First-principles data

formula  symmetry  system  experiment  functional  remark  result
Fe4ZrP12  Im-3  -  -  r²SCAN  -  K_0 171 GPa
In2PtLi  Fm-3m  -  -  GGA-PBEsol  -  atomic volume 17.3 Å³ per atom
MoPI  P63mc  sheet, 4 layers  -  r2SCAN+rVV10  -  cleaving energy 0.95 J/m^2
TaKO3  R-3  -  TaKO3 (Pm-3m): band gap = 3.6 eV (powder, diffuse reflectance absorption spectroscopy)  HSE  -  calculated electronic band gap 6.20 eV
PuCsO4  P4/mbm  -  -  r²SCAN  -  calculated electronic band gap 1.41 eV
BaAl6Ge2  P4/mmm  -  -  r²SCAN  -  total solar absorptance of a smooth, flat surface 34 %; plasmonic quality factor −ε_1/ε_2 at 532 nm 0.04; reflectance R at λ = 532 nm 59 %; light transmittance τ_v of a layer of thickness 10 nm under daylight illumination 13 %; 532 nm reflectivity contrast between light polarizations 14 points
NaAlSi  F-43m  -  NaAlSi (P4/nmm): volume = 21.03 Å³/atom (diffraction)  r²SCAN  -  atomic volume 20.4 Å³ per atom
Al8Cu2RhCo  P422  -  -  GGA-PBEsol  -  atomic volume 14.4 Å³ per atom
RhRu  P-3m1  -  -  r²SCAN  -  ab-plane ρ × λ 4.427 10⁻¹⁶ Ω m²; out-of-plane (c-axis) ρλ product 6.416 10⁻¹⁶ Ω m²
Mg2CaN2  P-3m1  -  -  GGA-PBEsol  -  average electron effective mass 0.22 m_e
KAsO2  Pbcm  -  -  r²SCAN  -  average electron effective mass 2.33 m_e
BiBTeO5  P1  -  -  HSE  -  calculated lowest direct bandgap 3.71 eV
AlCaSiH  P3m1  -  -  GGA-PBEsol  without LO-TO splitting  highest-frequency Γ mode without LO–TO splitting 1186 cm⁻¹
AgAsS2  Cm  -  AgAsS2 (smithite, C2/c): density = 4.88 g/cm³  GGA-PBE  -  density 4.85 g/cm^3; energy of cohesion 2.97 eV per atom
Li2NaP  Fm-3m  -  -  GGA-PBEsol  -  atomic volume 14.9 Å³ per atom
tetragonal ZrO2  -  +1.5% biaxial strain in the (110) plane, other dimensions held  unstrained ZrO2 (tetragonal, P42/nmc): band gap = 5.8 eV  DFT-LDA  -  calculated electronic band gap 3.87 eV
CdSbSe2I  C2/m  -  -  r2SCAN+rVV10  -  density 6.00 g/cm^3; energy relative to competing phases 1 meV atom⁻¹; energy of cohesion 2.71 eV per atom
Ni5CoFe2  Pmmm  -2.4% biaxial strain in the (100) plane  -  r²SCAN  -  density of states within about 0.2 eV of the Fermi energy 0.404 states/eV per atom; spin polarization ratio near the Fermi energy -39.13 %; maximum site-projected spin moment 3.051 μB
zinc-blende AlAs  -  +1.6% uniaxial strain along [001]  -  PBE+D3  -  min. optical phonon freq. at Γ (imag. as negative) 348.1 cm⁻¹
SnNiMg  F-43m  -  -  r²SCAN  -  energy relative to competing phases -10 meV atom⁻¹
Ni2Pd2SiGe3  Pm  Mn incorporated on the Ni sublattice (next to 4 Ge, 4 Pd and 2 Si), under +3% of biaxial strain in the (001) plane (on the ordered crystal's own axes), 25% Mn  -  r²SCAN  -  density of states within about 0.4 eV of the Fermi energy 0.323 states/eV per atom; spin polarization ratio near the Fermi energy -17.62 %; cell spin magnetic moment 2.841 μB; maximum site-projected spin moment 2.924 μB
TaNb  Pm-3m  -  -  GGA-PBEsol  -  calculated electronic band gap 0.00 eV
CoAgK2F6  P-1  -  -  r2SCAN+U  -  density 3.95 g/cm^3; energy relative to competing phases 0 meV atom⁻¹
SbF3  C2/m  -  -  r2SCAN+rVV10  -  magnetic moment 0.00 Bohr magnetons per atom